orthorhombic As2BaZn2
functional: HSE06
theoretical bandgap: 0.73 eV
expt.: As2BaZn2 (tetragonal ThCr2Si2-type (beta), I4/mmm): band gap = 0.23 eV (ceramic, four-probe dc conductivity)

B6Ba2FNa3O12 (No. 176)
functional: r2SCAN
remark: without LO-TO splitting
highest phonon wavenumber at q = 0 (without LO–TO splitting): 1565 cm-1

IrNi2O6Zn (No. 146)
functional: r²SCAN+U
energy above the convex hull: 50 meV atom⁻¹
ρ_calc: 7.65 g/cm³
DFT+SOC formation energy: -1.155 eV per atom

Hg2Mo2O7 (P-1), at 600 K
functional: r2SCAN
lattice thermal conductivity: 1.4 W m⁻¹ K⁻¹
isotopically pure lattice thermal conductivity: 1.4 W m⁻¹ K⁻¹
lattice thermal conductivity at a grain size of 100 nm: 1.3 W m⁻¹ K⁻¹
lattice thermal diffusivity αL: 0.54 mm²/s
ρc_v: 2.52 MJ/(m³ K)
anharmonic phonon line width in % of frequency (heat-capacity-weighted average): 7.1

Pt2Sn2VY (No. 31)
functional: r²SCAN shifted to the HSE06 gap
long-wavelength index of refraction: 4.55
clamped-ion dielectric permittivity ε(∞): 20.7
index of refraction at 589 nm: 4.69
long-wavelength refractive-index anisotropy: 0.057
birefringence at a wavelength of 589 nm: 0.538
direct-transition absorption onset at α = 1 × 10⁴ cm⁻¹: 1.27 eV

Cl4KOOs, isolated sheet
functional: HSE06
near-Fermi-level density of states (DOS, window half-width ≈ 0.4 eV): 0.041 states/eV per atom
spin polarization near EF: -77.52 %
maximum local spin moment: 1.282 μB

Ti2Ir2BiAs (Pm), Ir vacancy, site 1a at 0.74 0 0.01, in the growth that favours it most
functional: r²SCAN with HSE06 band edges
E_f(q = +1, EF = E_VBM): 0.36 eV
E_f(q = 0, EF = E_VBM): 1.15 eV
E_f(q = -1, EF = E_VBM): 2.16 eV
E_f(q = -2, EF = E_VBM): 3.36 eV

Cmce Bi2TeO6(010) on Pnma CaMnO3(010)
functional: r²SCAN+rVV10
work of separation per unit area: 2.29 J/m²
minimum distance across the interface d_min: 1.83 Å
interfacial dipole shift: 0.21 eV

FeLaO6W (No. 7)
functional: r²SCAN+U
ratio of bulk modulus to shear modulus: 2.53
longitudinal sound velocity vL: 6.22 km/s
S-wave velocity VS: 3.16 km/s
mean sound velocity vm: 3.54 km/s
TD: 449 K
lower limit of lattice thermal conductivity: 1.3 W m⁻¹ K⁻¹

BIn3N2PSb (No. 8)
functional: PET-OMAD-S (machine-learned potential)
V/N: 18.5 Å3/atom

P2S7 (No. 14), valence-band holes
functional: r²SCAN with spin–orbit coupling
Seebeck coefficient at room temperature and a carrier concentration of 1e+18 cm⁻³: 609 μV/K
Seebeck coefficient at room temperature and a carrier concentration of 1e+19 cm⁻³: 411 μV/K
Seebeck coefficient at room temperature and a carrier concentration of 1e+20 cm⁻³: 216 μV/K
Seebeck coefficient at room temperature and a carrier concentration of 1e+21 cm⁻³: 40 μV/K

Sr6Fe(CN2)2N3 (P21212), at 300 K
functional: r2SCAN
a-axis phonon thermal conductivity κph: 1.6 W m⁻¹ K⁻¹
b-direction phonon thermal conductivity kph: 1.0 W m⁻¹ K⁻¹
lattice part of the thermal conductivity along c: 2.2 W m⁻¹ K⁻¹

BaGeO3 (barium metagermanate) (No. 19), substitutional Cl impurity at the O site, Wyckoff position 4a (0.24, 0.62, 0.68)
functional: HSE06
transition level (+1/-1) above Ev: 3.60 eV
transition level (+1/-1) below Ec: 1.89 eV

ordered Cs1.5Rb0.5N3Cl (No. 75)
functional: r2SCAN
min. optical phonon freq. at Γ (imag. as negative): 38.92 cm-1
one-third of the trace of the high-frequency dielectric tensor: 2.595
long-wavelength index of refraction (isotropic average): 1.611
ne − no: -0.096

AuCr2Se4 (Fd-3m)
functional: r2SCAN
B0: 80 GPa

ordered Hf0.5Zr0.5O2 (No. 7), Y–F defect pair (Y_Zr–F_O), alloy in an ordered configuration
functional: HSE06
binding energy Eb (> 0 is attractive) for (F_O-Y_Zr)⁺¹ formed from F_O⁺¹ + Y_Zr⁰: 0.28 eV
binding energy Eb (> 0 is attractive) for (F_O-Y_Zr)⁰ formed from F_O⁺¹ + Y_Zr⁻¹: 0.40 eV
binding energy Eb (> 0 is attractive) for (F_O-Y_Zr)⁻² formed from F_O⁻¹ + Y_Zr⁻¹: 0.12 eV

InRu2Y3 (No. 123)
functional: PBEsol+DMFT
largest long-lived d-shell local moment in the paramagnetic state: 0.061 μB
instantaneous d-shell moment (maximum over sites): 1.455 μB
quasiparticle mass enhancement 1/Z: 1.068

AgIMg2O6 (No. 146), ordering with R3 symmetry, 62% of pairs unlike
functional: PBEsol
V/N: 12.0 Å3/atom

Ti2Mo2C3 (C2/m)
functional: r2SCAN
maximum ρλ over the transport axes: 14.0 ×10⁻¹⁶ Ω m²

AlZnZr3 (No. 63)
functional: r2SCAN
lightness (L*): 82
CIELAB a* (+ red, − green): -3
color parameter b*: 2
C*: 3

AsSe3Y4 (No. 139)
functional: r2SCAN
V/N: 24.1 Å3/atom

tetragonal copper zinc germanium sulfide (001)/antifluorite potassium sulfide (110) interface, fit 2
functional: r²SCAN+rVV10
work of separation per unit area: 0.615 J/m²
minimum distance across the interface d_min: 2.18 Å
interfacial dipole shift: 1.42 eV

cubic calcium difluoride, vacancy–Na defect pair (V_Ca–Na_Ca)
functional: HSE06
remark: the host may rearrange around Na_Ca–v_Ca(-1)
double acceptor level (-1/-2) above Ev: 2.52 eV
double acceptor level (-1/-2) below Ec: 6.93 eV

Sc5HfRh4 (P4/mmm)
functional: r2SCAN
Sc 3d partial density of states at the Fermi level per eV per Sc atom: 0.42
Hf 5d partial density of states at the Fermi level per eV per Hf atom: 1.10
Rh 4d partial density of states at the Fermi level per eV per Rh atom: 0.25